First-principles data

Calculations on fluorite-type tin dioxide with DFT (PBE) yield an average volume per atom of 11 Å³/atom. As measured, SnO2 (P42/mnm) has a volume of 11.91 Å³/atom (diffraction).

With DFT (r2SCAN), we obtain for As₃LaNaNi₃O [P4/nmm, no. 129] an average volume per atom of 17 Å³/atom.

Calculations on KO₂Sc [I4̄2d, no. 122] with DFT (r2SCAN) yield an average volume per atom of 18 Å³/atom.

With DFT (PBEsol), we obtain for ZrSi2 [Cmcm] an average volume per atom of 16 Å³/atom. In experiments on it, the volume is 16.71 Å³/atom (diffraction).

With PET-OMAD-S (machine-learned potential), we obtain for PtS [P42/mmc] (+3% uniaxial strain along [001]) an average volume per atom of 18 Å³/atom. Experimentally, unstrained PtS (P42/mmc) has a volume of 18.36 Å³/atom (diffraction).

With DFT (r2SCAN), we obtain for NaNbO₃ (sodium niobate) [R3m, no. 160] an average volume per atom of 12 Å³/atom. In the lab, NaNbO3 (Pbcm) shows a volume of 11.88 Å³/atom (diffraction).

With DFT (r2SCAN), we obtain for rock-salt lutetium monosulfide [Fm3̄m, no. 225] ((001) in-plane biaxial strain of +1.5%) an average volume per atom of 20 Å³/atom. In experiments on unstrained LuS (Fm-3m), the volume is 19.12 Å³/atom (diffraction).

Calculations on rock-salt tin antimonide with DFT (PBE) yield an average volume per atom of 30 Å³/atom. Experimentally, it has a volume of 28.79 Å³/atom (diffraction).

Calculations on NiSi₂Zr [Pmn2₁, no. 31] with MACE-MPA-0 (machine-learned potential) yield an average volume per atom of 14 Å³/atom.

With DFT (PBEsol), we obtain for ordered Ga₀.₅Al₀.₅P [P3m1, no. 156] an average volume per atom of 20 Å³/atom.

With PET-OMat-S (machine-learned potential), we obtain for ordered Hf₀.₆Zr₀.₄ [C2/m, no. 12] an average volume per atom of 23 Å³/atom.

Calculations on As₇LiRb₂ [R3, no. 146] with HSEsol yield an average volume per atom of 32 Å³/atom.

With DFT (PBE), we obtain for H₈Lu₃Ti [Pm3̄m, no. 221] an average volume per atom of 10 Å³/atom.

With DFT (PBE), we obtain for AsORh [P2₁2₁2₁, no. 19] an average volume per atom of 14 Å³/atom.

With DFT (PBEsol), we obtain for LaPt₂Si₂ [P4/nmm, no. 129] an average volume per atom of 18 Å³/atom.

Calculations on B₆Mg₂Y [R3̄m, no. 166] with DFT (PBEsol) yield an average volume per atom of 10 Å³/atom.

With DFT (r2SCAN), we obtain for Cr₃S₇Sc₃ [R3, no. 146] an average volume per atom of 18 Å³/atom.

Calculations on NaSn2As2 [R-3m] with r2SCAN+rVV10 yield an average volume per atom of 25 Å³/atom. Experiment gives it a volume of 25.55 Å³/atom (diffraction).

With DFT (PBEsol), we obtain for cubic BAs [F-43m] (+1.2% uniaxial strain along [111]) an average volume per atom of 14 Å³/atom. In experiments on unstrained BAs (F-43m), the volume is 13.63 Å³/atom (diffraction).

With PW91, we obtain for Y₂C (diyttrium carbide) [R3̄m, no. 166] (pressure: 1.5 GPa) an average volume per atom of 22 Å³/atom. In experiments on Y2C (R-3m) at ambient pressure, the volume is 22.71 Å³/atom (diffraction).

With DFT (PBEsol), we obtain for BeSiTa [P6₃/mmc, no. 194] an average volume per atom of 13 Å³/atom.

Calculations on TaNbC2 [P4/mmm] (1 + 1 superlattice) with DFT (PBEsol) yield an average volume per atom of 11 Å³/atom.

Calculations on GaNi [R3̄m, no. 166] with PET-OMAD-S (machine-learned potential) yield an average volume per atom of 12 Å³/atom. Experimentally, GaNi (Pm-3m) has a volume of 12.02 Å³/atom (diffraction).

With DFT (r2SCAN), we obtain for NaSrNi2N2 [P-4m2] an average volume per atom of 15 Å³/atom.